DFT results

HSE06 + SOC predicts that conduction electrons in ScNbIr2Sb2 in #31 has a Seebeck coefficient at 900 K (doping 1e+18 per cm³) of -535 μV/K, a Seebeck coefficient at 900 K (doping 1e+19 per cm³) of -441 μV/K, a Seebeck coefficient at 900 K (doping 1e+20 per cm³) of -251 μV/K and a Seebeck coefficient at 900 K (doping 1e+21 per cm³) of -86 μV/K.
HSE gives AlB2-type CrB2 in P6/mmm (+2.25% biaxial strain in the (11-20) plane) a volume of 8.3 Å³/atom. Experimentally, unstrained CrB2 (P6/mmm) has a volume of 7.82 Å³/atom (diffraction).
r²SCAN gives Na3CoO2 in P42/mnm a bulk over shear modulus of 3.06, a longitudinal sound speed of 4.86 km/s, a transverse sound speed of 2.32 km/s, a mean sound speed of 2.61 km/s, a Debye temperature of 304 K and a minimum lattice thermal conductivity of 0.81 W/(m K).
GLLB-SC predicts that crocoite (PbCrO4) (at the r2SCAN geometry) has a calculated band gap of 2.40 eV. In the lab, it shows a band gap of 2.3 eV.